Simulation summary

| crystal | space group | system | theory | remark | result | measured |
|---|---|---|---|---|---|---|
| OsHf | Pm3̄m | - | r²SCAN + SOC | The undoped crystal's own electrons and holes change the coefficient by 10 μV/K or more up to 10²¹ per cm³ at 300 K, up to 10²¹ at 600 K and up to 10²¹ at 900 K, and the second set's often at heavier doping and lower temperature too. Those values hang on the overlap, and on giving electrons and holes the same relaxation time. HSE06 gives these bands no gap | S (undoped, 300 K) 4 μV K⁻¹; S (undoped, 600 K) 9 μV K⁻¹; S (undoped, 900 K) 14 μV K⁻¹ | - |
| AlIn₂P₃ | I4̄m2 | - | r2SCAN meta-GGA | - | bulk modulus K 75 GPa | - |
| AlGeO₃ | P3̄1m | - | r²SCAN + SOC | - | valence-band spin splitting 0.00 meV; spin-splitting coefficient αVB 0.00 eV Å; energy separation of the spin-split conduction bands 0.00 meV; conduction band spin splitting parameter αc 0.00 eV Å | - |
| NiMo₉Si₆ | C2 | neutral Si monovacancy (next to 9 Mo and 1 Ni), supercell size: 32 atoms | DFT-LDA | - | DOS within ~0.4 eV of EF 0.646 states/eV per atom | - |
| Ga₃Cu₂Hf₂ | C2/m | - | r2SCAN meta-GGA | - | mean Bader basin volume V_Bader of Hf 15.4 Å^3; mean Bader basin volume V_Bader of Cu 14.4 Å^3; mean Bader basin volume V_Bader of Ga 16.9 Å^3 | - |
| HfTiAuN | Cmcm | - | r2SCAN meta-GGA | - | bulk modulus K 195 GPa | - |
| ZnGaInO₄ | P2/m | substitutional Li impurity at the Zn site next to Ga on the Zn site, ordered alloy | r2SCAN meta-GGA | - | ΔE relative to the closest pair (lowest found, q = 0, d = 4.61 Å) 0.14 eV; ΔE relative to the closest pair (lowest found, q = 0, d = 4.68 Å) 0.11 eV | - |
| Sn₄Ga₃CaBa₂ | P4̄m2 | - | r2SCAN meta-GGA | - | Ba-site Vzz -3.61 ×10²¹ V/m²; asymmetry parameter of the electric field gradient at Ba 0.93; magnitude of CQ(Ba) 20.6 MHz; Ba NQR frequency ν_NQR (highest line) 11.7 MHz; Ca-site Vzz -1.72 ×10²¹ V/m²; asymmetry parameter of the electric field gradient at Ca 0.00 | - |
| C12H14O2S | P-1 | - | HSE06 hybrid DFT | - | theoretical Eg^dir 4.50 eV; theoretical energy gap including spin-orbit interaction 4.41 eV | - |
| Cd₂SrAs₂ | P3̄m1 | - | r2SCAN meta-GGA | - | r²SCAN energy gap without spin-orbit interaction 0.73 eV | - |
| Al₇Gd₈SbO₂₄(100) surface | P1̄ | - | r2SCAN meta-GGA | - | surface energy γ 1.17 J/m^2 | - |
| Ba2AgZn | Amm2 | - | r2SCAN meta-GGA | - | width of the energy range where the principal components of Re ε differ in sign 0.00 eV; mean ε2 over 800–2500 nm (interband only, no Drude term) 33 | - |
| Sr4BiAsO | I4mm | - | r²SCAN+rVV10 and r²SCAN | - | Raman shift Δν̃ of the most intense peak 95 1/cm; area fraction of the most intense Raman line in per cent 45; scattering efficiency of the strongest Raman-active phonon 340 ×10⁻⁹ per cm per sr; total Raman efficiency S_tot 750 ×10⁻⁹ per cm per sr; isotropic average of the electronic dielectric tensor 7.35 | - |
| ordered In₀.₅Ga₀.₅As₀.₅Sb₀.₅ | P3m1 | - | DFT (PBEsol) | - | ΔHf -0.16 eV/atom | - |
| SnVTa₂ | Ama2 | - | r2SCAN meta-GGA | - | ΔHf -0.07 eV/atom | - |
| NiSrTeO₆ | P312 | - | HSE06 hybrid DFT | - | elastic modulus E at the HSE06 level 146 GPa; shear modulus G 56.8 GPa; elastic bulk modulus 113 GPa; minimum shear modulus 37.4 GPa | - |
| ordered TaZrInAl₀.₅Ga₀.₅ | P4mm | periodic 2/2 multilayer | PET-OMAD-S (machine-learned potential) | - | ΔHf -0.23 eV/atom | - |
| Pnma Pt3Ge2(001) on P4/nmm Bi2OS2(001) | - | - | r²SCAN+rVV10 | - | shortest film–substrate distance 2.32 Å | - |
| Au₃Mg | I4/mmm | - | MACE-MPA-0 (machine-learned potential) | - | volume 17.8 Å³/atom | Au3Mg (Cmcm): volume = 16.92 Å³/atom (diffraction) |
| AuLaSrGe | F4̄3m | - | DFT (PBEsol) | - | lowest optical-branch frequency at the BZ center (negative for an imaginary mode) 54.16 1/cm | - |
| Ag2GeSiSe4 | Pmn21 | - | r²SCAN+rVV10 shifted to the HSE06 gap | - | refractive index at 589 nm for light polarized along a 4.59; index of refraction along b at a wavelength of 589 nm 2.91; nc(589 nm) 3.11 | - |
| SiO₂ | C222 | - | r²SCAN shifted to the HSE06 gap | - | n∞ 1.40; optical permittivity ε_opt 1.95; optical constant n at 589 nm 1.40; long-wavelength birefringence 0.001; birefringence (λ = 589 nm) 0.001; Abbe number Vd 88 | SiO2 (amorphous): electronic permittivity = 2.25; SiO2 (quartz, P3121): refractive index = 1.553 (at 589.3 nm, 293 K), size of the birefringence = 0.0093 (single crystal, at 486 nm) |
| CsLaSiS4 | P21/m | - | r²SCAN+rVV10 | - | density of states effective mass for electrons 2.3 mₑ; CB effective density of states at room temperature 8.8e+19 cm^-3; E_CB2 − E_CB1 0.26 eV; hole eff. mass 1.1 mₑ; valence-band density-of-states effective mass 4.1 mₑ; effective density of states in the valence band at room temperature 2e+20 cm^-3 | - |
| Ag₂GeTeS₂ | Imm2 | Te on the Ge site | r²SCAN+rVV10 with HSE06 band edges | - | (+/0) level relative to the valence band maximum 0.04 eV; (+/0) level's depth below the conduction band minimum 0.95 eV | - |